Calculated properties

Ti10RhSb5 (space group I422)
functional: DFT (r2SCAN)
bulk elastic modulus: 132 GPa

LaPt3Be2 (space group P6/mmm, hexagonal)
functional: DFT-PBEsol
bulk elastic modulus: 170 GPa

FeAl2Si2 (space group C2/m, monoclinic)
functional: DFT (r2SCAN)
bulk elastic modulus: 121 GPa

ThCr2Si2-type BaCo2As2 (space group I4/mmm)
functional: DFT (r2SCAN)
bulk elastic modulus: 71 GPa

MnIn5 (space group I4/mcm)
functional: DFT (r2SCAN)
bulk elastic modulus: 46 GPa

ramsdellite TiO2 (space group Pnma)
functional: DFT (r2SCAN)
bulk elastic modulus: 89 GPa
experiment: bulk modulus 309 GPa (quasi-hydrostatic compression in a laser-heated diamond anvil cell)

Na2AgF4 (space group P2_1/c, monoclinic)
functional: DFT (r2SCAN)
bulk elastic modulus: 46 GPa

Sr4Hf3O10 (space group I4/mmm, tetragonal)
functional: DFT (r2SCAN)
bulk elastic modulus: 153 GPa

Ga2AlN2As (space group Cm, monoclinic)
functional: PET-OMAD-S (machine-learned potential)
bulk elastic modulus: 129 GPa

Ti3Ni4As4 (space group Immm, orthorhombic)
functional: DFT (r2SCAN)
bulk elastic modulus: 164 GPa

ScSe4 (space group P4/mcc)
functional: MACE-MPA-0 (machine-learned potential)
bulk elastic modulus: 30 GPa

In2TeSe2 (space group C2/m, monoclinic)
functional: r2SCAN+rVV10
bulk elastic modulus: 26 GPa